{"compound": "CaCuF4", "space_group": "I4/mcm", "method": "r²SCAN", "dω_max/dP [cm-1/GPa]": 5.7, "mode gamma of the highest-energy phonon": 0.97, "minimum of −∂ln ωi/∂ln V over modes with ωi ≥ 50 cm-1": -0.8, "elastic bulk modulus [GPa]": 87}
{"compound": "AgAsS2", "space_group": "R-3", "method": "r²SCAN", "dω_max/dP [cm-1/GPa]": 0.8, "mode gamma of the highest-energy phonon": 0.06, "minimum of −∂ln ωi/∂ln V over modes with ωi ≥ 50 cm-1": -0.04, "elastic bulk modulus [GPa]": 28}
{"compound": "LaFe4P12", "space_group": "Im-3", "method": "r²SCAN", "dω_max/dP [cm-1/GPa]": 4.3, "mode gamma of the highest-energy phonon": 1.66, "minimum of −∂ln ωi/∂ln V over modes with ωi ≥ 50 cm-1": 0.57, "elastic bulk modulus [GPa]": 163, "experiment": "bulk modulus 150 GPa (powder, high-pressure synchrotron XRD)"}
{"compound": "LaRu4P12", "space_group": "Im-3", "method": "r²SCAN", "dω_max/dP [cm-1/GPa]": 4.9, "mode gamma of the highest-energy phonon": 1.98, "minimum of −∂ln ωi/∂ln V over modes with ωi ≥ 50 cm-1": 0.36, "elastic bulk modulus [GPa]": 173, "experiment": "bulk modulus 172 GPa (filled skutterudite)"}
{"compound": "tetradymite-type Bi2TeSe2", "method": "r²SCAN+rVV10", "dω_max/dP [cm-1/GPa]": 3.1, "mode gamma of the highest-energy phonon": 0.54, "minimum of −∂ln ωi/∂ln V over modes with ωi ≥ 50 cm-1": 0.3, "elastic bulk modulus [GPa]": 30}
{"compound": "monoclinic CaC2-III", "method": "r²SCAN", "dω_max/dP [cm-1/GPa]": 4.8, "mode gamma of the highest-energy phonon": 0.15, "minimum of −∂ln ωi/∂ln V over modes with ωi ≥ 50 cm-1": 0.11, "elastic bulk modulus [GPa]": 59, "experiment": "CaC2 (CaC2-I, tetragonal, I4/mmm): bulk modulus 62 GPa (powder, in situ high-pressure XRD)"}
{"compound": "Y5Si3", "space_group": "P63/mcm", "method": "r²SCAN", "dω_max/dP [cm-1/GPa]": 5.3, "mode gamma of the highest-energy phonon": 1.38, "minimum of −∂ln ωi/∂ln V over modes with ωi ≥ 50 cm-1": 0.6, "elastic bulk modulus [GPa]": 75}
{"compound": "Ca6GaN5", "space_group": "P63/mcm", "method": "r²SCAN", "dω_max/dP [cm-1/GPa]": 8.3, "mode gamma of the highest-energy phonon": 0.91, "minimum of −∂ln ωi/∂ln V over modes with ωi ≥ 50 cm-1": 0.2, "elastic bulk modulus [GPa]": 79}
{"compound": "ordered Ga0.2Al0.8Sb", "space_group": "Imm2", "method": "r²SCAN+rVV10", "dω_max/dP [cm-1/GPa]": 6.4, "mode gamma of the highest-energy phonon": 1.12, "minimum of −∂ln ωi/∂ln V over modes with ωi ≥ 50 cm-1": -1.6, "elastic bulk modulus [GPa]": 57}
{"compound": "SrTeO4", "space_group": "Pbcn", "method": "r²SCAN", "dω_max/dP [cm-1/GPa]": 5.8, "mode gamma of the highest-energy phonon": 0.61, "minimum of −∂ln ωi/∂ln V over modes with ωi ≥ 50 cm-1": -0.6, "elastic bulk modulus [GPa]": 83}
{"compound": "BaCaSn", "space_group": "Pnma", "method": "r²SCAN", "dω_max/dP [cm-1/GPa]": 7.7, "mode gamma of the highest-energy phonon": 1.33, "minimum of −∂ln ωi/∂ln V over modes with ωi ≥ 50 cm-1": 0.8, "elastic bulk modulus [GPa]": 30}
{"compound": "CoCr2Se4", "space_group": "C2/m", "method": "r²SCAN", "dω_max/dP [cm-1/GPa]": 3.8, "mode gamma of the highest-energy phonon": 0.88, "minimum of −∂ln ωi/∂ln V over modes with ωi ≥ 50 cm-1": 0.3, "elastic bulk modulus [GPa]": 67}